First-principles data

r2SCAN with spin–orbit coupling run on NaInSe2 (R-3m, no. 166), electron transport finished: Seebeck coefficient S at T = 300 K and doping concentration 1e+18 cm⁻³ = -467 μV K⁻¹, Seebeck coefficient S at T = 300 K and doping concentration 1e+19 cm⁻³ = -272 μV K⁻¹, Seebeck coefficient S at T = 300 K and doping concentration 1e+20 cm⁻³ = -105 μV K⁻¹, Seebeck coefficient S at T = 300 K and doping concentration 1e+21 cm⁻³ = -29 μV K⁻¹
r2SCAN run on CuRuO3 (Im-3, no. 204) finished: elastic stiffness C11 = 419 GPa, elastic stiffness C12 = 155 GPa, elastic stiffness C44 = 70.1 GPa
r2SCAN+U run on (111) MgV3Si2O8 surface (Cmcm, no. 63) finished: surface energy γ = 1.85 J m⁻²
HSE06 run on Au2AgSb (P4/mmm, no. 123), in the Pd2AgSb lattice finished: second-order elastic constant C44 = 62.66 GPa
r2SCAN+rVV10 run on ordered Rb1.5K0.5AuAs (Pm, no. 6) finished: E_hull = 3 meV/atom, cohesive energy (E_coh) = 2.73 eV atom⁻¹, crystal density = 5.61 g cm⁻³, formation energy per atom including spin-orbit coupling = -0.581 eV atom⁻¹
r2SCAN run on CoSn4 (P4/mmm) finished: density of states at the Fermi level = 0.40 per eV per atom
r2SCAN run on NiAuSn (I4/mmm, no. 139) finished: volume per atom = 17.3 Å³/atom
r2SCAN run on CdThTeO6 (P-31c, no. 163) finished: Cd 4d orbital occupancy per atom = 9.9, band center ε_4d − E_VBM of occupied Cd states = -6.07 eV, Th 6d orbital occupancy per atom = 1.3, band center ε_6d − E_VBM of occupied Th states = -3.05 eV, Th 5f orbital occupancy per atom = 0.6, band center ε_5f − E_VBM of occupied Th states = -1.87 eV
PBEsol run on Bi2SnO6 (P312), compare: mixture finished: PBEsol equilibrium volume = 14.35 Å³/atom, PBEsol formation energy = -1.257 eV atom⁻¹
PBEsol run on ordered HfPtZn0.75Cd0.25 (P-1, no. 2) finished: volume per atom = 17.2 Å³/atom
PET-OMAD-S (machine-learned potential) run on TiWVC3 (P3m1), +1% biaxial strain in the (10-10) plane, other dimensions held finished: lowest optical phonon frequency at Γ (imaginary shown as negative) = 93.12 1/cm
r2SCAN run on CaFe2O4-type SrIn2O4, +1.6% biaxial strain parallel to (001), zero out-of-plane strain finished: lowest optical phonon frequency at Γ (imaginary shown as negative) = 65.24 1/cm, average high-frequency dielectric constant = 4.246, n∞ (orientational average) = 2.061
HSE06 run on Rb4LiPa3S8 (R-3m) finished: theoretical Eg = 0.00 eV
r2SCAN+D3(BJ)-ATM run on Ta2V (P4/mmm) finished: heat of formation = 0.03 eV atom⁻¹
r2SCAN with spin–orbit coupling run on TlBr2 (Pnna, no. 52) finished: intrinsic a-axis conductivity per unit relaxation time (σa/τ) at T = 900 K = 0.00017 ×10¹⁸ per Ω m s, undoped electrical conductivity over relaxation time along the b axis at 900 K = 0.00017 ×10¹⁸ per Ω m s, conductivity-to-relaxation-time ratio (undoped, c direction, 900 K) = 0.00018 ×10¹⁸ per Ω m s
RPA@PBEsol run on Heusler MnCo2Si (Fm-3m) (remark: doubtful: it includes the strain energy of another functional's geometry) finished: heat of formation = -0.38 eV atom⁻¹; vs experimental value: formation enthalpy -169 kJ/mol (at 298 K, by direct synthesis calorimetry)